Simulation summary

| Formula | Symmetry | Case | Method | Remark | Result | experimental value |
|---|---|---|---|---|---|---|
| GaZnLa$_2$ | P4/mmm, No. 123 | - | DFT-r2SCAN | - | plasma energy ħω_p 3.47 eV; RMS Fermi velocity 3.62 ×10⁵ m/s; ρ·λ 18.4 ×10⁻¹⁶ Ω m²; minimum plasma frequency 3.24 eV; maximum plasma frequency 3.89 eV; figure of merit ρλ along the optimal transport axis 16.6 ×10⁻¹⁶ Ω m² | - |
| PbTe$_2$ | Pa$\bar{3}$, No. 205 | holes | r2SCAN + SOC | The undoped crystal's own electrons and holes change the coefficient by 10 μV/K or more up to 10¹⁹ per cm³ at 300 K, up to 10¹⁹ at 600 K and up to 10²⁰ at 900 K, and the second set's often at heavier doping and lower temperature too. Those values hang on the gap, and on giving electrons and holes the same relaxation time. r2SCAN can close a real gap. HSE06 gives these bands no gap | maximum power factor per unit relaxation time (PF/τ) for Seebeck magnitudes ≥ 100 μV/K at 300 K 1.7 ×10¹⁰ W/(m K² s); maximum power factor per unit relaxation time (PF/τ) for Seebeck magnitudes ≥ 100 μV/K at 600 K 5.8 ×10¹⁰ W/(m K² s); maximum power factor per unit relaxation time (PF/τ) for Seebeck magnitudes ≥ 100 μV/K at 900 K 13 ×10¹⁰ W/(m K² s) | - |
| ZnSnSb2 | I-42d | (110) surface | DFT-r2SCAN | on (110), C next to Sn, H to Sb | activation barrier E$_a$ for CH$_4$(ads) dissociation calculated with the r2SCAN functional 1.72 eV; r2SCAN CH$_4$(g) dissociative chemisorption barrier 1.643 eV; DFT-r2SCAN energy of side-by-side CH$_4$ dissociation products 0.28 eV; r2SCAN saddle-point energy for CH$_4$ dissociation 1.64 eV | - |
| ReRbKBr$_6$ | F$\bar{4}$3m, No. 216 | - | DFT-PBEsol | not the ground state | magnetic moment per atom 0.3 μB/atom | - |
| Pd$_3$Gd | Pm$\bar{3}$m, No. 221 | - | HSEsol | - | ΔE$_f$ -1.0 eV per atom | formation enthalpy -319 kJ/mol, or -0.826 eV/atom (powder, direct synthesis calorimetry) |
| TiCo2Pt | P4/mmm | -1.5% biaxial strain in the (001) plane | SevenNet-l3i5 (machine-learned potential) | - | min. optical phonon freq. at Γ (imag. as negative) -38.21 cm-1 | - |
| ScMgCuS$_3$ | P2$_1$/m, No. 11 | - | DFT-r2SCAN | - | splitting of the top two valence bands 0.41 eV | - |
| AlIn$_2$Y | P4/mmm, No. 123 | - | DFT-r2SCAN | - | elastic shear modulus 37.4 GPa; Young modulus 94.3 GPa; Poisson ratio (ν) 0.26; mass per unit volume 6.32 g/cm3; bulk modulus 65.3 GPa; universal anisotropy index A^U 0.01 | - |
| Y$_{10}$C$_3$Bi$_4$ | I4/mmm, No. 139 | - | r2SCAN+rVV10 | - | Y 4d PDOS at E$_F$ (states/eV/Y atom) 0.89; C 2p PDOS at E$_F$ (states/eV/C atom) 0.10; Bi 6s PDOS at E$_F$ (states/eV/Bi atom) 0.024; Bi 6p PDOS at E$_F$ (states/eV/Bi atom) 0.097 | - |
| InPd$_6$Pa | P4/mmm, No. 123 | - | DFT-r2SCAN | - | ε″ (interband, 0.5 eV) 22; ε″ (interband, 0.75 eV) 30; ε″ (interband, 1 eV) 24; ε″ (interband, 1.25 eV) 26; ε″ (interband, 1.5 eV) 34; ε″ (interband, 2 eV) 32 | - |
| SnP$_2$N$_4$ | Cmm2, No. 35 | (110) surface plane, top layer a half layer of Sn$_2$N$_4$, then 2 P, from the bulk band edges | DFT-HSE06 | - | valence band maximum below the vacuum level 6.1 eV | - |
| Cu3Ta13 | Amm2 | on the lattice of Cu3Mo13 | rev-vdW-DF2 | - | computed electronic band gap 0.0 eV | - |
| HfZn$_2$O$_4$ | C2/m, No. 12 | - | DFT-r2SCAN | - | electron–LO-phonon coupling constant α$_e$ 1.66; binding energy of the electron polaron 114 meV; e⁻ polaron eff. mass 0.50 mₑ; Fröhlich coupling constant α for holes 3.25; hole polaron binding energy 230 meV; hole polaron effective mass 3.0 mₑ | - |
| LiNiLa$_2$Ge$_4$ | Amm2, No. 38 | - | PBEsol+DMFT | - | largest local d moment surviving at long times in the paramagnet 0.046 Bohr magnetons; max. d-shell μ$_{inst}$ 0.985 Bohr magnetons; quasiparticle mass enhancement 1.080 | - |
| WCrAl2 | P4mm | - | DFT-r2SCAN | - | magnetic moment per atom 0.0 μB/atom | - |
| Fe$_2$H$_3$P$_3$O$_9$ | P6$_3$/m, No. 176 | - | r2SCAN+U | - | electron density-of-states effective mass 26 mₑ; effective DOS N$_c$ (T = 300 K) 3.4e+21 cm⁻³; splitting between the lowest CB and the next like-spin CB 0.00 eV; hole effective mass m$_h$* 13 mₑ; DOS effective mass m*$_{DOS}$ (holes) 16 mₑ; N$_V$ (300 K) 1.7e+21 cm⁻³ | - |
| Sn$_2$In$_3$Ag | Cmmm, No. 65 | - | DFT-r2SCAN | - | ΔE$_f$ 0.1 eV per atom | - |
| SrRh$_2$Se$_4$O$_{12}$ | P2/m, No. 10 | - | DFT-r2SCAN | - | energy above the convex hull 0.0 meV per atom; E$_{coh}$ per atom 4.16 eV per atom; mass per unit volume 5.01 g/cm3 | - |
| BaCu2SnSe4 | I222 | - | DFT-HSE06 | - | computed min. direct gap 1.33 eV; computed fundamental gap including spin–orbit effects 1.33 eV; computed minimum direct band gap with spin-orbit coupling 1.33 eV | BaCu2SnSe4 (orthorhombic, Ama2): band gap 1.72 eV |
| BaSrAs6 | Cm | - | HSE06 + SOC | - | intrinsic Seebeck coefficient at 300 K with DOS scattering 60 uV/K; intrinsic Seebeck coefficient at 600 K with DOS scattering 12 uV/K; intrinsic Seebeck coefficient at 900 K with DOS scattering 6 uV/K | - |
| tetragonal Ru2Si3 | P-4c2 | - | DFT-r2SCAN | - | ΔE$_f$ -0.6 eV per atom | - |
| CmCl5 | P-1 | - | r2SCAN+rVV10 | - | abs(m$_s$) on Cm (SOC) 6.49 Bohr magnetons | - |
| PaAuTlTe$_4$ | P2$_1$/m, No. 11 | - | r2SCAN+rVV10 | - | Fermi-level density of states g(E$_F$) in the presence of SOC 0.39 per eV per atom | - |
| RaPdO3 | P63/mmc | - | DFT-r2SCAN | - | mean net atomic charge of Ra from Bader analysis 1.69 e; mean net atomic charge of Pd from Bader analysis 1.37 e; mean net atomic charge of O from Bader analysis -1.02 e | - |